Computed values

## LaNi3Si (space group P4mm)
r2SCAN results
d ln M/d ln V: 3.90
hydrostatic bulk modulus: 120 GPa

## Ag2La8Pt (space group C2/m)
r2SCAN results
g(EF): 0.81 per eV per atom

## monolayer arsenene on HfN(100)
r²SCAN+rVV10 results
remark: the sheet didn't stay whole
Wad (unrelaxed): 1.84 J/m²
sheet-to-surface distance: 2.83 angstrom
WF of the contact: 2.30 eV
vacuum level change (sheet-covered minus bare surface): 1.62 eV

## CaCuBN (space group P4/nmm), neutral Cu vacancy, 32-atom cell
r²SCAN+D3(BJ) results
DOS near EF (about ±0.4 eV): 0.267 states/eV per atom

## BaLaMgO6Ta (space group F-43m)
HSE06 results
calculated band-gap energy: 5.1 eV

## La2Ir5Zn5 (space group Pmmm)
r2SCAN results
La 5d PDOS per atom integrated over occupied states: 2.4
occupied La 5d band centre relative to EF: -3.00 eV
La 4f PDOS per atom integrated over occupied states: 0.2
occupied La 4f band centre relative to EF: -1.95 eV
Ir 5d PDOS per atom integrated over occupied states: 8.3
occupied Ir 5d band centre relative to EF: -2.55 eV

## O2Sr (space group I4/mmm), +2% uniaxial strain along [100]
PBEsol results
V/N: 14 Å^3/atom
measured: unstrained O2Sr (I4/mmm): volume 13.76 Å³/atom (diffraction)

## MnFe3B2 (space group Amm2)
r2SCAN results
calculated density: 7.18 g/cm^3
energy relative to competing phases: 32 meV/atom
cohesive energy: 5.18 eV per atom
DOS(EF): 0.33 per eV per atom

## O12PuRb4U3 (space group I4/mmm)
r²SCAN+U results
DOS effective mass md* of the conduction band: 21 m₀
effective density of states for electrons at T = 300 K: 2.4e+21 cm⁻³
CB1–CB2 separation within the CBM spin channel: 0.03 eV
density of states effective mass of holes: 26 m₀
Nv at 300 K: 3.4e+21 cm⁻³
separation of the two highest valence bands in the VBM spin channel: 0.03 eV

## CaIn4O8Sr (space group R3m)
r2SCAN results
energy separation between the two highest valence bands: 0.00 eV

## BiNbO6Ra2 (space group R-3)
r²SCAN shifted to the HSE06 gap results
refractive index extrapolated to infinite wavelength: 2.25
electronic contribution to the dielectric constant: 5.08
optical constant n at 589 nm: 2.34
Δn(λ → ∞): 0.003
refractive-index anisotropy at 589 nm: 0.002
Abbe no.: 19

## amorphous N38H30B17Si15 at 2.367 g/cm³
r²SCAN+rVV10 results
remark: a learned potential made the glass
ion-clamped dielectric constant: 3.92
static dielectric constant κ: 7.12